Simulation summary

monoclinic KGeI2Cl [P21/m]
functional: r2SCAN+rVV10
enthalpy of formation: -1.05 eV atom⁻¹

hexagonal HfTiB4 [P6/mmm]
functional: r²SCAN
enthalpy of formation: -1.08 eV atom⁻¹

rhombohedral YScN2 [R3m]
functional: PET-MAD-S 1.6 (machine-learned potential)
enthalpy of formation: -2.06 eV atom⁻¹

monoclinic CdScO(AsO4) [C2/c]
functional: r²SCAN
enthalpy of formation: -2.17 eV atom⁻¹

cubic TiPdCoGa [F-43m]
functional: MACE-MPA-0 (machine-learned potential)
enthalpy of formation: -0.53 eV atom⁻¹

cubic Cu2MnIn [Fm-3m]
functional: BEEF-vdW
enthalpy of formation: 0.04 eV atom⁻¹

Ni4Cd2Ga3 [I4/mmm]
functional: r²SCAN
enthalpy of formation: -0.25 eV atom⁻¹

tetragonal Na2CdSnO4 [I-4]
functional: GGA-PBEsol
enthalpy of formation: -1.47 eV atom⁻¹

tetragonal MgSr2Zn [P4/mmm]
functional: HSE
enthalpy of formation: -0.09 eV atom⁻¹

rhombohedral CaLa2BiO6 [R3]
functional: r²SCAN
enthalpy of formation: -2.79 eV atom⁻¹

pseudobrookite-type magnesium dititanate
functional: r²SCAN
enthalpy of formation: -3.29 eV atom⁻¹
observed: formation enthalpy = -2509 kJ/mol (298 K, NIST-JANAF thermochemical tables)

tetragonal Co2WAl2 [I4/mmm]
functional: r²SCAN
remark: doubtful
enthalpy of formation: 0.19 eV atom⁻¹

FeUI6 [C2/m]
functional: r2SCAN+U+rVV10
enthalpy of formation: -0.83 eV atom⁻¹

orthorhombic Zr3Ag [Imm2]
functional: r²SCAN
enthalpy of formation: 0.02 eV atom⁻¹

cubic Rh7Ag [Fm-3m]
functional: MACE-MPA-0 (machine-learned potential)
enthalpy of formation: 0.15 eV atom⁻¹

trigonal WReS4 [P-3m1]
functional: DFT-LDA
remark: doubtful: it includes the strain energy of another functional's geometry
enthalpy of formation: -0.74 eV atom⁻¹